First-principles data

r2SCAN+U predicts that PbCuGe₂O₆ (P2₁/c) has a volume of 13 Å3/atom.

HSE06 predicts that Ru2Sn3Pb (Fmm2) has a volume of 20 Å3/atom.

r2SCAN predicts that Sr₃RhCu₃ (C2/m) has a volume of 25 Å3/atom.

r2SCAN gives MnRuIrAl (F-43m) a volume of 13 Å3/atom.

PET-OMAD-S (machine-learned potential) gives CdAsP (I2₁2₁2₁) a volume of 23 Å3/atom.

r2SCAN predicts that LiSc₂O₃H (Immm) has a volume of 9 Å3/atom.

HSE06 predicts that Fe₃Al₃Si (R-3m) has a volume of 12 Å3/atom.

SevenNet-0 (machine-learned potential) gives Sr₂SiAl₇ (P-4m2) a volume of 22 Å3/atom.

r2SCAN+D4 gives RbInO2 (R-3m) a volume of 15 Å3/atom.

r2SCAN gives Zn₈TeSe₇ (F-43m) a volume of 23 Å3/atom.

mBEEF predicts that TaWNbC₃ (P3m1) has a volume of 11 Å3/atom.

PBEsol predicts that Cu₂TlBSe₄ (I-4) has a volume of 21 Å3/atom.

HSE12s gives BC8 Si a volume of 18 Å3/atom. When it is measured, the volume is 18.26 Å³/atom (diffraction).

PBEsol predicts that Ti₃FeS₆ (R-3) has a volume of 15 Å3/atom.

r2SCAN+rVV10 predicts that SbClF₁₀ (Pbcm) has a volume of 14 Å3/atom.

r2SCAN predicts that CdWN2 (P63mc) has a volume of 12 Å3/atom.

r2SCAN predicts that Cs₂NiH₄ (I4/mmm) has a volume of 23 Å3/atom.

PET-OMat-S (machine-learned potential) gives Ba₂Zn (Amm2) (remark: doubtful: it relaxed to a cell whose proportions differ from the given one's by over 8%) a volume of 48 Å3/atom.

r2SCAN gives Cr₃Ni₁₂Zn (P4/mmm) a volume of 11 Å3/atom.

r2SCAN+U predicts that CrVF₆ (R-3) has a volume of 12 Å3/atom.

MACE-MPA-0 (machine-learned potential) gives SrIr₂O₆ (P-31m) (+0.75% uniaxial strain along [0001]) a volume of 15 Å3/atom.

MACE-MPA-0 (machine-learned potential) predicts that Ti₂Ru₂C₃ (C2/m) has a volume of 11 Å3/atom.

optB86b-vdW gives RbCaSbBr₆ (P312) a volume of 37 Å3/atom.

r2SCAN gives HfSn3O8 (P2) a volume of 12 Å3/atom.

r2SCAN gives SrCaLu₂O₅ (P2₁/m) a volume of 14 Å3/atom.

r2SCAN+U+rVV10 gives CuMn2O6 (P-31m) a volume of 10 Å3/atom.

r2SCAN predicts that gamma-Cu₉In₄ has a volume of 14 Å3/atom.

r2SCAN gives Hf2MoB2 (P4/mbm) a volume of 13 Å3/atom.

r2SCAN gives ScPtP (P21/m) a volume of 16 Å3/atom.

r2SCAN+rVV10 gives PdTe5 (P-3m1) a volume of 28 Å3/atom.

PET-OMat-S (machine-learned potential) gives Ba₂SrLu₄O₉ (R32) (at 10 GPa) a volume of 15 Å3/atom.

r2SCAN gives CuZnGaSe₃ (Cm) a volume of 22 Å3/atom.